We ran optB88-vdW on AlAsSiSe (P3m1, No. 156) (-1% uniaxial strain along [11-20]) and found that its mean atomic volume is 24.4 A^3/atom.
When CNH6F (R3m, No. 160) (+1.5% biaxial strain in the (0001) plane) is calculated with PBEsol+D3(BJ), the mean atomic volume is 8.1 A^3/atom.
When a random alloy of Ta5Ge1.5Ga1.5 (I4/mcm) is calculated with r2SCAN meta-GGA, the mean atomic volume is 16.5 A^3/atom.
When MnSr2O3 (Immm, No. 71) (+1% uniaxial strain along [010]) is calculated with HSE06 hybrid DFT, the mean atomic volume is 14.9 A^3/atom.
We ran B3LYP on B1 yttrium(III) nitride and found that its mean atomic volume is 14.9 A^3/atom. As measured, it has a volume of 14.50 Å³/atom (diffraction).
We ran r2SCAN meta-GGA on Nb2Rh2In (P4/mbm) and found that its mean atomic volume is 17.1 A^3/atom.
We ran r²SCAN+D3(BJ) on TiAuCl6 (P-1) and found that its mean atomic volume is 23.5 A^3/atom.
We ran r2SCAN meta-GGA on NiCaC2 (Amm2, No. 38) and found that its mean atomic volume is 12.4 A^3/atom.